Simulation summary

Calculations on CdI2-type SiS2 (space group P-3m1) with r²SCAN+rVV10 yield a DOS effective mass of electrons mde of 2.36 mₑ, a m*e along the lightest axis of 0.27 mₑ, an electron effective mass in the heaviest direction of 4.33 mₑ, an energy of the next band above the CBM at the same k-point, relative to the CBM of 3.67 eV, a density of states effective mass of holes mdh of 3.98 mₑ and a hole effective mass in the lightest direction of 0.41 mₑ. Experiment gives CuAlO2 (delafossite 3R, R-3m) at ambient pressure a highest zone-centre phonon of 773 cm⁻¹ (powder, 300 K, Raman spectroscopy). Calculations on delafossite CuAlO2 (space group R-3m) (at 2 GPa) with DFT (PBEsol) (remark: without LO-TO splitting) yield a maximum zone-center phonon frequency (no LO-TO splitting) of 763 1/cm. Calculations on silver orthosilicate (space group P4₂/n, No. 86) with r2SCAN meta-GGA yield a hole effective mass in the heaviest direction of 1.73 mₑ, a splitting between the top two valence bands at the VBM of 0.00 eV, a minimum CB to CB+1 separation ΔE_min around the CBM of 0.79 eV, a minimum energy spacing between the highest and second-highest valence bands near the band edge of 0.00 eV, an absolute CBM offset between spin channels of 0.00 eV and a depth of the highest opposite-spin valence state below the valence band maximum of 0.00 eV. With r2SCAN meta-GGA, we obtain for V₂Si₂O₉ (space group Pmn2₁, No. 31) a calculated density of 2.15 g/cc and a cohesive energy of 6.08 eV per atom. Calculations on CsPbF3 (space group R3c) with HSE06 hybrid DFT yield a calculated min. direct gap of 4.79 eV. With r2SCAN meta-GGA, we obtain for Sr₂GeTcO₆ (space group P6₃/mmc, No. 194) a maximum local magnetic moment of 1.38 μB, a μ0M of 0.00 T and an energy advantage of parallel spin alignment over the best alternative arrangement of -73 meV per magnetic atom. With r²SCAN+rVV10, under hydrostatic pressure, we obtain for Si₁₆Sb₈As₃₀Te₉ (space group P3̄, No. 147) a bulk modulus from hydrostatic compression of 22 GPa. Calculations on FeMoF₆ (space group R3̄, No. 148) with r²SCAN+rVV10 yield a CBM spin splitting of 2.20 eV. With Boltzmann equation in r²SCAN+rVV10, we obtain for SmSI (space group Pmmn, No. 59) (temperature: 300) an average κL at room temperature (BTE, r2SCAN) of 1.74 W m-1 K-1, a worst-direction phonon thermal conductivity kph at room temperature (Boltzmann transport, r2SCAN) of 0.39 W m-1 K-1, a κ_lat anisotropy (most conductive over least conductive direction) at room temperature in r2SCAN with a dispersion correction of 6.3, a mean fractional phonon linewidth ⟨Γ/ω⟩ at room temperature from vdW-corrected r²SCAN of 2.3 % and an off-diagonal fraction κOD/κL at room temperature (BTE, r2SCAN) of 4 %. Calculations on PdTl₂Pb (space group Cmce, No. 64) with r2SCAN meta-GGA yield a calculated density of 11.62 g/cc, a formation energy ΔEcp relative to the most competing phases of 28 meV per atom, a cohesive energy of 2.89 eV per atom and a N(EF) of 0.46 per eV per atom. Experimentally, ThOSe (P4/nmm) has a band gap of 1.65 eV (single crystal, single-crystal optical absorption). Calculations on ThOSe (space group P4/nmm) with HSE06 hybrid DFT yield a calculated min. direct gap of 1.57 eV. With r²SCAN+rVV10, we obtain for SrSbO₂Cl (space group Cmmm, No. 65) a calculated density of 4.77 g/cc, a formation energy ΔEcp relative to the most competing phases of 80 meV per atom and a cohesive energy of 4.66 eV per atom. Experiment gives Ba2PCl (R-3m) a density of 4.01 g/cm³ (anti-α-NaFeO2 type). Calculations on Ba₂PCl (space group R3̄m, No. 166) with r²SCAN+rVV10 yield a calculated density of 4.07 g/cc, a formation energy ΔEcp relative to the most competing phases of -36 meV per atom and a cohesive energy of 4.32 eV per atom. Calculations on CsNpO₄ (space group P2₁/c, No. 14) with r2SCAN meta-GGA yield a calculated density of 6.37 g/cc and a cohesive energy of 5.36 eV per atom. With rSCAN, we obtain for Sc2CuAu (space group P4/mmm) (remark: doubtful: it includes the strain energy of another functional's geometry) a mixing energy relative to ScAu and ScCu in the Pm3̄m structure of 0.148 meV per atom. With DFT-LDA, we obtain for Ru₂CrSi (space group Fm3̄m, No. 225) a maximum local magnetic moment of 1.93 μB, a μ0M of 0.00 T and an energy advantage of parallel spin alignment over the best alternative arrangement of -83 meV per magnetic atom. Measurements on Ta2Si (I4/mcm) find a resistivity of 124 μΩ cm (293 K). With DFT (PBEsol), we obtain for ditantalum silicide (space group I4/mcm, No. 140) a bulk resistivity at room temperature of 37.1 μΩ·cm. Measurements on CrNiAs (P-62m) find an ordered moment of 1.25 μB (powder, for Cr, neutron diffraction) and a net moment of 0.37 μB/atom (at 4.2 K, from magnetisation, by an Arrott plot, on a polycrystal). With DFT (PBE), we obtain for CrNiAs (space group Pnma, No. 62) a maximum local magnetic moment of 2.75 μB, a μ0M of 0.87 T, a magnitude of the spin polarisation P at the Fermi energy of 63 % and an energy advantage of parallel spin alignment over the best alternative arrangement of 73 meV per magnetic atom. With DFT (PBEsol), we obtain for La₄PSe₃ (space group Pm3̄m, No. 221) a heat of formation of -1.95 eV per atom. Measurements on RbF (Fm-3m) find a volume of 22.43 Å³/atom (diffraction). With DFT (PBEsol), we obtain for B1 rubidium fluoride an average volume per atom of 22.1 Å^3/atom. Calculations on RbSnAs (space group P6₃mc, No. 186) with r²SCAN+rVV10 yield a calculated density of 4.68 g/cc, a formation energy ΔEcp relative to the most competing phases of -26 meV per atom and a cohesive energy of 2.94 eV per atom. Calculations on bismuth oxysulfide (space group I4/mmm, No. 139) with r2SCAN meta-GGA yield a heat of formation of -1.04 eV per atom. With a learned potential, quasi-harmonic to first order, on a structure that the potential relaxed and DFT didn't, we obtain for LiNi₂Ga₃ (space group Immm, No. 71) a MLIP-predicted CLTE at room temperature, averaged over the three axes of 20.8 ppm/°C, a Grüneisen parameter γ at room temperature (MLIP) of 2.26, a (∂P/∂T)_V at room temperature from a machine-learned interatomic potential of 6.87 MPa/K, an axial thermal expansivity along a at room temperature using a machine-learned force field of 26.6 ppm/°C, an αb (300 K, MLIP) of 26.2 ppm/°C and a MLIP-predicted c-axis CTE at room temperature of 9.7 ppm/°C. Calculations on La₂GeI₂ (space group R3̄m, No. 166) with HSE06+D3 yield a calculated energy gap of 0.62 eV. With HSE06 hybrid DFT, we obtain for BaInSbO (space group Pmn21) a calculated energy gap of 1.65 eV. Measurements on SrCl2 (Fm-3m) find a band gap of 7.5 eV. With PBE+D3(BJ), we obtain for cubic strontium chloride a calculated lowest direct band-gap energy E_dir of 5.552 eV. With r2SCAN meta-GGA, we obtain for Sc₂HgH₂ (space group I4/mmm, No. 139) a calculated density of 7.08 g/cc, a formation energy ΔEcp relative to the most competing phases of -45 meV per atom, a cohesive energy of 3.33 eV per atom and a N(EF) of 0.27 per eV per atom. With r2SCAN meta-GGA, we obtain for CsFeCrO₄ (space group P6₃, No. 173) a calculated density of 3.98 g/cc, a formation energy ΔEcp relative to the most competing phases of 78 meV per atom and a cohesive energy of 4.85 eV per atom. Calculations on MgZn₂O₃ (space group I4/mmm, No. 139) with DFT (PBEsol) (remark: without LO-TO splitting) yield a maximum zone-center phonon frequency (no LO-TO splitting) of 513 1/cm. Calculations on Pt₂GaI₅Cl₂ (space group I4₁, No. 80) with r²SCAN+D4 yield a calculated density of 5.29 g/cc and a formation energy ΔEcp relative to the most competing phases of 87 meV per atom. Calculations on a nanosheet of molybdenum diselenide (untwisted bilayer, Se facing a hollow of the other layer) with PBE+D3(BJ) yield an interlayer binding energy of the bilayer of 0.529 J m⁻². When unstrained LaAlO3 (perovskite, R-3c) is measured, the band gap is 5.6 eV. With HSE06@PBE, we obtain for cubic lanthanum aluminate (space group Pm3̄m, No. 221) ((001) in-plane biaxial strain of +0.8%) a calculated energy gap of 5.05 eV.